Computed values

r2SCAN meta-GGA predicts that PPbPt5 in No. 123 ((110) plane strained biaxially by -2.4%) has a unit cell dimension a of 3.971 angstrom, a unit-cell parameter c of 7.114 angstrom, a volumetric mass density of 17.98 g/cc, an average nearest-neighbor distance of 2.513 angstrom, a shortest P nearest-neighbour distance of 2.421 angstrom and a longest P–X distance (X = first-shell neighbor) of 2.421 angstrom.

DFT (PBEsol) gives beta-brass (CuZn) ((111) plane strained biaxially by -0.75%) a unit cell dimension a of 2.904 angstrom, a volumetric mass density of 8.747 g/cc, an average nearest-neighbor distance of 2.508 angstrom, a shortest Cu nearest-neighbour distance of 2.508 angstrom, a longest Cu–X distance (X = first-shell neighbor) of 2.535 angstrom and a strain along the (111) plane normal of 0.497 %. Experiment gives unstrained CuZn (zhanghengite, Pm-3m) a density of 8.32 g/cm³ (calculated from X-ray cell). Experiment gives unstrained CuZn (β', cP2, Pm-3m) a = 2.96 Å.

r2SCAN meta-GGA predicts that Cs2Pd2RbS4Tl in No. 8 has a unit cell dimension a of 10.69 angstrom, a b lattice parameter of 7.683 angstrom, a unit-cell parameter c of 7.345 angstrom, a volumetric mass density of 5.266 g/cc, an average nearest-neighbor distance of 2.765 angstrom and a lattice angle β of the conventional cell of 110.3 °.

DFT (PBEsol) gives Y2Ir2Cu in Immm a unit cell dimension a of 4.165 angstrom, a b lattice parameter of 5.606 angstrom, a unit-cell parameter c of 8.153 angstrom, a volumetric mass density of 10.92 g/cc and an average nearest-neighbor distance of 2.678 angstrom.

r2SCAN meta-GGA gives Cu3In2Sb3Sn in No. 8 (uniaxial strain ε = -3% along [010]) a unit cell dimension a of 15.64 angstrom, a b lattice parameter of 4.344 angstrom, a unit-cell parameter c of 6.437 angstrom, a volumetric mass density of 7.453 g/cc, an average nearest-neighbor distance of 2.736 angstrom and a longest Cu–X distance (X = first-shell neighbor) of 2.985 angstrom.

r²SCANh predicts that AlBr3 (aluminum tribromide) in No. 14 has a unit cell dimension a of 7.586 angstrom, a b lattice parameter of 7.218 angstrom, a unit-cell parameter c of 10.450 angstrom and an angle between the a and c axes of 97.00 °.

DFT (PBEsol) gives HgPb3STe3 in No. 160 a unit cell dimension a of 4.398 angstrom, a unit-cell parameter c of 42.61 angstrom, a volumetric mass density of 8.634 g/cc and an average nearest-neighbor distance of 3.050 angstrom.

SCAN gives CsCuS6 in No. 2 a unit cell dimension a of 7.235 angstrom, a b lattice parameter of 10.783 angstrom, a unit-cell parameter c of 11.203 angstrom, an angle between the b and c axes of 74.39 °, an angle between the a and c axes of 85.07 ° and a unit cell angle ∠(a, b) of 78.04 °.

r2SCAN meta-GGA predicts that ordered In0.25Ga0.75P0.5As0.5 in No. 160 has a unit cell dimension a of 4.002 angstrom, a unit-cell parameter c of 39.51 angstrom, a volumetric mass density of 4.871 g/cc and an average nearest-neighbor distance of 2.430 angstrom.

r2SCAN meta-GGA predicts that MgPtRh6 in No. 12 (P = 2.5 GPa) has a unit cell dimension a of 8.522 angstrom, a b lattice parameter of 3.841 angstrom, a unit-cell parameter c of 7.683 angstrom, a volumetric mass density of 12.40 g/cc, an average nearest-neighbor distance of 2.682 angstrom and a shortest Rh nearest-neighbour distance of 2.666 angstrom.

r2SCAN meta-GGA predicts that Cu14GeZn in No. 38 has a unit cell dimension a of 8.308 angstrom, a b lattice parameter of 5.174 angstrom and a unit-cell parameter c of 8.789 angstrom.

r2SCAN meta-GGA gives BiPd5Zn in No. 123 (remark: doubtful: the k-mesh, or the interpolation on it, may be too coarse) a unit cell dimension a of 3.965 angstrom and a unit-cell parameter c of 7.628 angstrom.

r2SCAN meta-GGA predicts that a substitutional silicon impurity at the indium site (Si_In) (next to 2 P and 2 Sb) in ordered InP0.75Sb0.25 in No. 25 (site fraction 1/16) has a unit cell dimension a of 4.250 angstrom, a b lattice parameter of 8.629 angstrom, a unit-cell parameter c of 6.014 angstrom, an average bond length at the dopant site (4 nearest neighbors) of 2.473 angstrom and a relative change in mean atomic volume of -1.093 %.

r2SCAN meta-GGA gives Ge3Pt2Se5 in No. 166 (P = 3 GPa) a unit cell dimension a of 3.828 angstrom, a unit-cell parameter c of 45.51 angstrom, a volumetric mass density of 8.649 g/cc, an average nearest-neighbor distance of 2.656 angstrom, a shortest Pt nearest-neighbour distance of 2.602 angstrom and a longest Pt–X distance (X = first-shell neighbor) of 2.611 angstrom.

r2SCAN meta-GGA gives Ga6AlAsSb6 in R3m (+2% biaxial strain in the (0001) plane) a unit cell dimension a of 4.387 angstrom, a unit-cell parameter c of 73.01 angstrom, a volumetric mass density of 5.121 g/cc, an average nearest-neighbor distance of 2.631 angstrom, a shortest As nearest-neighbour distance of 2.463 angstrom and a longest As–X distance (X = first-shell neighbor) of 2.625 angstrom.

DFT (PBEsol) predicts that Ag4ScY in No. 12 has a unit cell dimension a of 9.620 angstrom, a b lattice parameter of 3.589 angstrom, a unit-cell parameter c of 7.208 angstrom, a volumetric mass density of 8.117 g/cc, an average nearest-neighbor distance of 2.891 angstrom and a lattice angle β of the conventional cell of 111.7 °.

r²SCAN+rVV10 gives S2Se4Sn2Ti in No. 156 (P = 3 GPa) a unit cell dimension a of 3.648 angstrom, a unit-cell parameter c of 17.33 angstrom, a volumetric mass density of 5.529 g/cc, an average nearest-neighbor distance of 2.585 angstrom and an average nearest-neighbor distance at the 6-coordinate Ti site of 2.566 angstrom.

r2SCAN meta-GGA predicts that As6MoNb2 in No. 21 has a unit cell dimension a of 4.814 angstrom, a b lattice parameter of 8.320 angstrom, a unit-cell parameter c of 7.777 angstrom, a volumetric mass density of 7.797 g/cc and an average nearest-neighbor distance of 2.624 angstrom.

HSE06+D3 gives C8H6N2O2S4 in No. 2 a unit cell dimension a of 4.820 angstrom, a b lattice parameter of 5.542 angstrom, a unit-cell parameter c of 10.79 angstrom, a volumetric mass density of 1.719 g/cc, an average nearest-neighbor distance of 1.292 angstrom and a shortest S nearest-neighbour distance of 1.629 angstrom. In the lab, C8H6N2O2S4 (P-1) shows a = 4.733, b = 5.627, c = 10.879 Å (single crystal, 298 K, single-crystal X-ray diffraction, on the paper's own axes).

DFT (PBEsol) gives Cl substituting for F in PdPbF6 in R-3 (1 in 24) a unit cell dimension a of 5.513 angstrom, a unit-cell parameter c of 15.00 angstrom, an average distance from the dopant site to its nearest neighbor of 2.240 angstrom and a relative change in mean atomic volume of 1.736 %.

vdW-DF3-opt2 predicts that D022 niobium trialuminide has a unit cell dimension a of 3.836 angstrom and a unit-cell parameter c of 8.605 angstrom. In the lab, it shows a = 3.845, c = 8.601 Å (D0_22).

r2SCAN meta-GGA predicts that a substitutional cobalt impurity at the magnesium site (Co_Mg) in normal spinel magnesium aluminate (site fraction 1/8) has a unit cell dimension a of 8.086 angstrom, an average bond length at the dopant site (4 nearest neighbors) of 1.951 angstrom and a relative change in mean atomic volume of 0.043 %.

r2SCAN meta-GGA predicts that CLa5S4 in No. 87 has a unit cell dimension a of 9.213 angstrom, a unit-cell parameter c of 5.852 angstrom, a volumetric mass density of 5.582 g/cc, an average nearest-neighbor distance of 2.802 angstrom and a shortest interatomic distance of 2.690 angstrom.

r2SCAN meta-GGA gives Pd3SiSr in No. 12 a unit cell dimension a of 8.469 angstrom, a b lattice parameter of 8.481 angstrom and a unit-cell parameter c of 5.269 angstrom.

r2SCAN meta-GGA gives a substitutional oxygen impurity at the boron site (O_B) in AlB2 (aluminum diboride) in No. 191 (x_O = 6.25%) a unit cell dimension a of 3.017 angstrom, a unit-cell parameter c of 3.366 angstrom, an average bond length at the dopant site (3 nearest neighbors) of 1.741 angstrom and a relative change in mean atomic volume of 4.983 %.

rev-vdW-DF2 gives alpha-strontium phosphate in No. 166 a unit cell dimension a of 5.395 angstrom and a unit-cell parameter c of 19.834 angstrom. In experiments on it, a = 5.389, c = 19.79 Å (rhombohedral, hexagonal axes).

r²SCAN+D3(BJ) gives C7H5Br2NO2 in No. 2 (uniaxial strain ε = +3% along [001]) a unit cell dimension a of 4.188 angstrom, a b lattice parameter of 8.671 angstrom, a unit-cell parameter c of 12.05 angstrom, a volumetric mass density of 2.380 g/cc, an average nearest-neighbor distance of 1.238 angstrom and a shortest Br nearest-neighbour distance of 1.891 angstrom. Experiment gives C7H5Br2NO2 (P-1) a = 4.259, b = 8.674, c = 12.083 Å (single crystal, 293 K, single-crystal X-ray diffraction, on the paper's own axes).

DFT (PBEsol) predicts that ScU3Cu8Si8 in I4mm has a unit cell dimension a of 5.590 angstrom, a unit-cell parameter c of 19.21 angstrom, a volumetric mass density of 8.256 g/cc, an average nearest-neighbor distance of 2.442 angstrom, a shortest Cu nearest-neighbour distance of 2.254 angstrom and a longest Cu–X distance (X = first-shell neighbor) of 2.372 angstrom.

r2SCAN meta-GGA predicts that BiLaO4 in No. 15 has a unit cell dimension a of 7.430 angstrom, a b lattice parameter of 11.57 angstrom, a unit-cell parameter c of 5.333 angstrom, a volumetric mass density of 7.670 g/cc, an average nearest-neighbor distance of 2.121 angstrom and a lattice angle β of the conventional cell of 128.9 °.

r2SCAN meta-GGA predicts that Bi2GaTi3Zr3 in No. 189 ((0001) plane strained biaxially by +0.8%) has a unit cell dimension a of 7.405 angstrom, a unit-cell parameter c of 3.969 angstrom, a volumetric mass density of 7.972 g/cc, an average nearest-neighbor distance of 2.768 angstrom, a shortest Bi nearest-neighbour distance of 2.945 angstrom and a longest Bi–X distance (X = first-shell neighbor) of 3.031 angstrom.

PBE+D3 predicts that delafossite silver indium oxide has a unit cell dimension a of 3.300 angstrom and a unit-cell parameter c of 19.021 angstrom. Experimentally, it has a = 3.277, c = 18.887 Å (3-layer polytype, powder XRD).

r2SCAN meta-GGA gives NbSbO4 in Pna21 a unit cell dimension a of 5.567 angstrom, a b lattice parameter of 4.930 angstrom and a unit-cell parameter c of 11.915 angstrom. In experiments on it, a = 5.557, b = 4.932, c = 11.795 Å (diffraction, on the paper's own axes).